compound  symmetry  system  theory  remark  result  experiment
YB$_2$C$_2$  P4/mbm, #127  -  r2SCAN+rVV10  -  calculated density 4.41 g/cm^3; energy above the lowest-energy combination of other phases -50 meV atom⁻¹; cohesive energy 7.03 eV atom⁻¹; total density of states (TDOS) at E$_F$ 0.18 per eV per atom  -
NaCrSe$_2$  Fd-3m, #227  -  GGA-PBE  -  calculated density 4.67 g/cm^3; energy above the lowest-energy combination of other phases 26 meV atom⁻¹; cohesive energy 3.39 eV atom⁻¹  -
ordered Mg$_{0.5}$Zn$_{0.5}$O  P3m1, #156  +1.6% (0001) biaxial strain  GGA-PBE  -  static k value 8.2  -
double perovskite YNMO  -  -  GGA-PBE  -  cell volume per atom 11.0 Å3/atom  -
fluorite-type LuH2  Fm-3m  -  r2SCAN meta-GGA  -  electrical resistivity at 300 K 13.6 μΩ·cm  resistivity = 9.3 μΩ cm (cubic fluorite, 295 K, four-probe resistivity)
TiTaCN  R3m, #160  Sb incorporated on the Ta sublattice, 1 of 7 replaced  rev-vdW-DF2  -  electronic DOS in a window of about ±0.4 eV centered on the Fermi energy 0.317 states/eV per atom  -
ordered Sn$_{0.5}$Ge$_{0.5}$Se$_{0.25}$Te$_{0.75}$  Cm, #8  (010)-oriented surface, 4.3 Å thick film  RPBE  -  E$_{vac}$ − E$_{CBM}$ 3.57 eV  -
ZnTe, doped with 10^17.65 cm⁻³ P, grown at 450 °C with anion share 0.31  -  -  HSE (33% exact exchange) with Kumagai-Oba correction  -  acceptor depth 0.0447 eV  -
ordered Cd$_{0.2}$Zn$_{0.8}$S$_{0.8}$Te$_{0.2}$  Cm, #8  Ga incorporated on the Zn sublattice (site 2 of 4), 1 of 12 replaced  GGA-PBE  doubtful: the moment doesn't fit the electron count, so bands are partly filled on this k-mesh  calculated E$_{gap}$ (HOMO-LUMO) 0.000 eV  -
Li2V3F8  F222  -  r2SCAN+rVV10  -  magnetic moment 0.00 μ_B/atom  -
WC-type molybdenum phosphide  -  external pressure of 8 GPa  r2SCAN meta-GGA  -  electronic DOS in a window of about ±0.2 eV centered on the Fermi energy 0.347 states/eV per atom; ⟨v$_F$⟩ 6.778 10⁵ m/s; free-carrier plasma energy averaged over all directions 5.695 eV; free-carrier plasma energy in the ab plane 5.366 eV; ħω_p,c 6.303 eV; directionally averaged resistivity–mean free path product 11.20 10⁻¹⁶ Ω m²  -
LiUSe2  R-3m  -  HSE06 hybrid DFT  -  cell volume per atom 24.6 Å3/atom  -
TlFeF4  P4/mbm  -  r2SCAN+U+rVV10  -  max. atomic moment 4.03 μ_B; magnetization 0.00 T; energy advantage of parallel spin alignment over the best alternative arrangement -92 meV per magnetic atom  -
Cs2TlInF6  Fm-3m  -  HSE06 hybrid DFT  -  calculated minimum direct band gap 5.84 eV  -
Sc$_5$Zr$_3$In$_4$N$_4$  P3m1, #156  -  PBEsol, from the Fermi surface  -  average plasma frequency ω$_p$ 3.67 eV  -
KCuThS$_3$  Cmcm, #63  -  HSE06 hybrid DFT  -  calculated minimum direct band gap 2.98 eV  optical gap = 2.95 eV (at an unstated temperature, by optical spectroscopy)
AlBNP  P3m1, #156  external pressure of 8 GPa  GGA-PBEsol  without LO-TO splitting  highest-frequency Γ mode without LO–TO splitting 897 cm^-1  -
TaNb4Te4  P-1  -  r2SCAN meta-GGA  -  root-mean-square band velocity at E$_F$ 2.45 10⁵ m/s  -
HfPtSi  F-43m, #216  +0.75% (111) biaxial strain  PBEsol on HSE06 bands+SOC  -  electron mobility averaged over all directions at 300 K 54.31 cm2/V·s; directionally averaged electron mobility in the plane of the applied strain at T = 300 K 56.15 cm2/V·s; 300 K electron mobility, perpendicular to the plane of strain 50.64 cm2/V·s; directionally averaged hole mobility at 300 K 167.3 cm2/V·s; mean in-plane hole mobility at 300 K (plane of strain) 111.3 cm2/V·s; hole mobility perpendicular to the strained plane at 300 K 279.2 cm2/V·s  -
K$_5$Ti$_3$O$_6$F$_5$  P2$_1$, #4  -  HSE06 hybrid DFT  -  calculated minimum direct band gap 4.06 eV  -
Sr2(PF6)2ClF  C2  -  r2SCAN meta-GGA  -  calculated density 3.30 g/cm^3; cohesive energy 4.47 eV atom⁻¹  -
Rb$_2$TeBr$_2$Cl$_4$  I4/m, #87  -  perturbation theory for the dielectric response (r2SCAN)  -  high-frequency dielectric constant ε$_∞$ used in the polaron model 3.49  -
CaBe2Ge2-type YIr$_2$Si$_2$  -  -  GGA-PBE  -  calculated density 10.46 g/cm^3; energy above the lowest-energy combination of other phases 23 meV atom⁻¹; cohesive energy 6.65 eV atom⁻¹; total density of states (TDOS) at E$_F$ 0.47 per eV per atom  -
Li$_8$SnO$_6$ (octalithium stannate)  R-3, #148  -  r2SCAN, averaged at 300 K  -  direction-averaged hole mass 3.05 m0  -
CoFe$_2$TcO$_6$  R3, #146  -  r2SCAN+U  -  max. atomic moment 3.88 μ_B; magnetization 0.45 T; energy advantage of parallel spin alignment over the best alternative arrangement -204.8 meV per magnetic atom  -
natisite-type Li$_2$TiGeO$_5$  -  -  r2SCAN meta-GGA  -  calculated density 3.69 g/cm^3; energy above the lowest-energy combination of other phases 1 meV atom⁻¹; cohesive energy 5.41 eV atom⁻¹  -
monoclinic manganese carbonate  P2/c  -  r2SCAN+U  -  calculated density 3.56 g/cm^3; energy above the lowest-energy combination of other phases 35 meV atom⁻¹  MnCO3 (rhodochrosite, R-3c): density = 3.6 g/cm³ (mean specific gravity of gem material)
BaV$_2$H$_2$  P-3m1, #164  -  LAK  -  electronic DOS in a window of about ±0.2 eV centered on the Fermi energy 0.832 states/eV per atom  -
SrPa2O6  P4/mmm  -  r2SCAN meta-GGA  -  calculated E$_g$ 3.38 eV  -
Be$_2$C (beryllium carbide)  Fm-3m, #225  +3% (001) biaxial strain  GGA-PBEsol  -  calculated density 2.343 g/cm^3; average nearest-neighbor distance 1.905 Å; distance from beryllium to the closest atom in its first coordination shell 1.905 Å; maximum first-shell Be–neighbour separation r$_{max}$ 1.905 Å; out-of-plane strain ε$_⊥$ for the (001) orientation -0.153 %  unstrained Be2C (Fm-3m): density = 2.44 g/cm³ (ceramic, true specific gravity)
NV⁻ (diamond host, strain (−0.3, −0.3, +1)%)  -  -  ΔSCF r2SCAN  -  photon energy of the ZPL 1.957 eV  -
ZrSe$_2$ (zirconium diselenide)  P-3m1, #164  -  strained cells' levels (r2SCAN, without spin-orbit coupling)  -  CBM deformation potential E$_{def}$ 3.2 eV  -